The measured ionization potential of lutetium (Lu) is 5.43 eV.

Hafnium (Hf) has an ionization potential of 6.83 eV.

What is the ionization potential of tantalum (Ta)? It is 7.55 eV.

The measured ionization potential of tungsten (W) is 7.86 eV.

The element rhenium (Re) has an ionization potential of 7.83 eV.

The element osmium (Os) has an ionization potential of 8.44 eV.